Nb$_2$NiS$_5$ (Cmcm); r2SCAN+rVV10; layer spacing in the crystal: 6.07 Å; shortest contact between layers: 3.59 Å
AuCFeLa$_2$ (P4/mmm); r²SCAN; reflectance (450 nm): 48 %; reflectance (550 nm): 49 %; reflectance (633 nm): 51 %; reflectance (650 nm): 52 %
La3Au4Si4 (Immm); r²SCAN; energy of formation: -0.85 eV/atom
MoPd$_9$Ta$_2$ (P4/mmm), biaxially strained by +3.6% in the (001) plane; PBEsol; strain normal to the (001) plane: -4.341 %
AuSn (R-3m); r²SCAN; volume: 23.0 Å³/atom; vs measured: AuSn (P63/mmc): volume 22.35 Å³/atom (diffraction)
Au$_2$BaGa$_2$Sn (P$\bar{3}$m1); r²SCAN; states at Fermi level with spin-orbit coupling: 0.39 per eV per atom
VPt (P4/mmm), +4.5% biaxial strain in the (100) plane, other dimensions held; HSE12s; lowest optical phonon at the zone centre (negative if imaginary): 132.2 cm⁻¹
Au$_2$CuLa$_3$ (Cmmm); r²SCAN; field gradient Vzz (Cu): 1.02 ×10²¹ V/m²; field gradient's asymmetry (Cu): 0.65; quadrupole coupling size (Cu): 5.42 MHz; highest NQR line (Cu): 2.90 MHz
Au$_2$Mg$_7$ (P$\bar{3}$m1); r²SCAN; colour CIELAB (L*): 92; colour CIELAB (a*): 0.00; colour CIELAB (b*): 2; colour CIELAB (C*): 2
Cd$_5$OS$_4$ (I$\bar{4}$m2), Co-on-Cd substitution, Wyck. 4e, frac. coords 0 0 0.22, defect's lowest-energy growth limit; r2SCAN with HSE06 band edges (remark: further charges may be stable); formation energy with Fermi level in mid gap: 0.37 eV
SrS2O6 (R3); r²SCAN (remark: signs depend on the cell's orientation); second-harmonic coefficient (d22): 0.90 pm/V; second-harmonic coefficient (d33): 0.29 pm/V; second-harmonic coefficient (d11): 0.04 pm/V; second-harmonic coefficient (d31): -0.01 pm/V
eta-carbide CMo$_6$Ni$_6$; r²SCAN; elastic constant (C11): 473 GPa; elastic constant (C12): 187 GPa; elastic constant (C44): 123 GPa